DFT results

## half-Heusler LiInSi
GGA-PBEsol results
lowest optical phonon frequency at Γ (imaginary shown as negative): 250.5 cm⁻¹
isotropically averaged linear thermal expansion coefficient (TEC) at 300 K: 14.40 ppm/K
Grüneisen coefficient at a temperature of 300 K: 1.258
constant-pressure heat capacity at 300 K: 68.52 J/(mol K)
absolute entropy at 298.15 K: 85.83 J/(mol K)

## NaCl-type YS
PET-OMAD-S (machine-learned potential) results
isotropically averaged linear thermal expansion coefficient (TEC) at 300 K: 11.72 ppm/K
Grüneisen coefficient at a temperature of 300 K: 1.817
constant-pressure heat capacity at 300 K: 46.44 J/(mol K)
absolute entropy at 298.15 K: 58.60 J/(mol K)

## rock-salt PbSe (space group Fm-3m)
PET-OMAD-S (machine-learned potential) results
isotropically averaged linear thermal expansion coefficient (TEC) at 300 K: 22.14 ppm/K
Grüneisen coefficient at a temperature of 300 K: 2.206
constant-pressure heat capacity at 300 K: 51.38 J/(mol K)
absolute entropy at 298.15 K: 105.36 J/(mol K)
measured: linear thermal expansion coefficient 19.4 10⁻⁶/K (cubic, 300 K), Grüneisen parameter 2 (powder, 298 K, thermodynamic), heat capacity 50.3 J/(mol K) (NaCl type, 300 K), standard entropy 102.5 J/(mol K) (clausthalite, 298.15 K)

## Ca2NCl (space group R-3m, #166)
PET-OMAD-S (machine-learned potential) results
lowest optical phonon frequency at Γ (imaginary shown as negative): 132.8 cm⁻¹
isotropically averaged linear thermal expansion coefficient (TEC) at 300 K: 16.21 ppm/K
linear thermal expansion coefficient perpendicular to the c axis at 300 K: 16.23 ppm/K
α_c at 300 K: 16.15 ppm/K
Grüneisen coefficient at a temperature of 300 K: 1.498
constant-pressure heat capacity at 300 K: 90.72 J/(mol K)

## GdPd6Pt2Bi (space group Amm2, #38)
PET-OMat, quasi-harmonic to first order, at constant pressure (on a structure that the potential relaxed and DFT didn't) results
constant-pressure heat capacity at 300 K from a machine-learning potential: 250 J/(mol K)

## CoNiIrBe3 (space group Cmcm, #63), element: Ni
a learned potential, harmonic, at constant volume, on a structure that the potential relaxed and DFT didn't results
lattice specific heat C_v at 298 K (harmonic phonons, ML potential): 118.2 J/(mol K)

## VRh2Al2 (space group P4mm, #99)
PBEsol, quasi-harmonic to first order, at constant pressure, with the electrons' part, if any results
constant-pressure heat capacity at 300 K calculated with PBEsol: 115.0 J/(mol K)

## γ-TiAl (space group P4/mmm, #123), under 6 GPa
GGA-PBEsol results
lowest optical phonon frequency at Γ (imaginary shown as negative): 288.3 cm⁻¹
isotropically averaged linear thermal expansion coefficient (TEC) at 300 K: 7.543 ppm/K
Grüneisen coefficient at a temperature of 300 K: 1.308
constant-pressure heat capacity at 300 K: 45.24 J/(mol K)
absolute entropy at 298.15 K: 45.48 J/(mol K)
measured: TiAl (δ) at ambient pressure: standard entropy 52.3 J/(mol K) (298 K); TiAl (γ, P4/mmm) at ambient pressure: linear thermal expansion coefficient 11 10⁻⁶/K (polycrystal, 300 K)

## SrCa2Br6 (space group Pbcn, #60)
a learned potential, harmonic, at constant volume, on a structure that the potential relaxed and DFT didn't results
lattice specific heat C_v at 298 K (harmonic phonons, ML potential): 217.8 J/(mol K)

## rock-salt CaS (space group Fm-3m), at 2 GPa
GGA-PBEsol results
isotropically averaged linear thermal expansion coefficient (TEC) at 300 K: 11.59 ppm/K
Grüneisen coefficient at a temperature of 300 K: 1.395
constant-pressure heat capacity at 300 K: 46.30 J/(mol K)
absolute entropy at 298.15 K: 53.90 J/(mol K)
measured: CaS (Fm-3m) at ambient pressure: heat capacity 47.4 J/(mol K) (300 K), standard entropy 13.5 cal/(mol K) (crystalline solid, 298.15 K, low-temperature calorimetry); CaS (rock salt, Fm-3m) at ambient pressure: linear thermal expansion coefficient 17 10⁻⁶/K (298 K)

## spinel LiTi2O4 (space group Fd-3m, #227)
PBEsol+DMFT at 600 K results
magnetic-ion contribution to the states at the poorer edge of the DMFT gap (0 if there is no gap or a wide band sets it): 0.0 %
electronic heat capacity coefficient by DMFT: 13.3 mJ/(mol K²)
measured: Sommerfeld coefficient 19.18 mJ/(mol K²) (from 8 to 20 K, from the heat capacity, on a polycrystal)

## B2 TiRu
PET-OMAD-S (machine-learned potential) results
isotropically averaged linear thermal expansion coefficient (TEC) at 300 K: 7.758 ppm/K
Grüneisen coefficient at a temperature of 300 K: 1.787
constant-pressure heat capacity at 300 K: 46.16 J/(mol K)
absolute entropy at 298.15 K: 53.68 J/(mol K)